According to DFT-r2SCAN, SnPb3Zr5 (P63/mcm) has a V/N of 23.1 Å3/atom. At the DFT-r2SCAN level, a statistically disordered mixed crystal of In0.5Dy0.5TaO4 (P2/c) shows a V/N of 12.3 Å3/atom. According to GFN1-xTB (tight binding), TiW2MoS2Se6 (Pmm2) (remark: doubtful: it relaxed to a cell whose proportions differ from the given one's by over 8%) has a V/N of 18.5 Å3/atom. At the PET-OMat-S (machine-learned potential) level, TiAu5 (P-62m) shows a V/N of 17.5 Å3/atom. According to DFT-r2SCAN, FeNa2GeS4 (I-4) has a V/N of 23.0 Å3/atom. According to DFT-r2SCAN, HfAgAuZn (F-43m) has a V/N of 17.3 Å3/atom. According to DFT-r2SCAN, Au3YO3 (P1) has a V/N of 14.8 Å3/atom. According to DFT-PBEsol, Al2GaInSbAs3 (Cm) has a V/N of 25.5 Å3/atom. According to rVV10, CoYSi2 (Cmcm) has a V/N of 16.3 Å3/atom. According to DFT (LDA), Mg2ScZn (F-43m) has a V/N of 18.3 Å3/atom. According to DFT-r2SCAN, Sc2Ba2Se5 (C2/m) has a V/N of 28.1 Å3/atom. At the DFT-r2SCAN level, W3Ta (Immm) shows a V/N of 16.3 Å3/atom. According to DFT-HSE06, rock-salt burnt lime (Fm-3m) (-1.2% uniaxial deformation along [110]) has a V/N of 13.7 Å3/atom. Experiment gives unstrained CaO (Fm-3m) a volume of 13.97 Å³/atom (293 K, diffraction). According to DFT-r2SCAN, BeCaCl4 (I41/amd) has a V/N of 23.5 Å3/atom. According to DFT-r2SCAN, Co3La (R-3m) has a V/N of 18.1 Å3/atom. According to MACE-MPA-0 (machine-learned potential), K2NiF4-type Rb2MgF4 (I4/mmm) (+3% uniaxial strain along [100]) has a V/N of 17.4 Å3/atom. At the DFT-r2SCAN level, Ba4Al6O14 (R3m) shows a V/N of 17.2 Å3/atom. According to PET-OMAD-S (machine-learned potential), anti-NiAs-type niobium(III) nitride has a V/N of 10.4 Å3/atom. In the lab, NbN (P63/mmc) shows a volume of 10.55 Å³/atom (diffraction). According to DFT-r2SCAN, Fr2NH5 (Cm) has a V/N of 22.0 Å3/atom. At the DFT-r2SCAN level, HgIn4SnS8 (R3m) shows a V/N of 24.2 Å3/atom. According to DFT-r2SCAN, Sn6AgBa2 (P-3m1) has a V/N of 29.7 Å3/atom. At the r²SCAN+rVV10 level, InLiFr2As2 (Ibam) shows a V/N of 31.9 Å3/atom. According to DFT-r2SCAN, Ba3Pb2B3O9Cl (C2221) has a V/N of 16.7 Å3/atom. As measured, Ba3Pb2B3O9Cl (C2221) has a volume of 16.68 Å³/atom (296 K, diffraction). At the r²SCAN+rVV10 level, SnPb3Cl8 (C2) shows a V/N of 28.0 Å3/atom.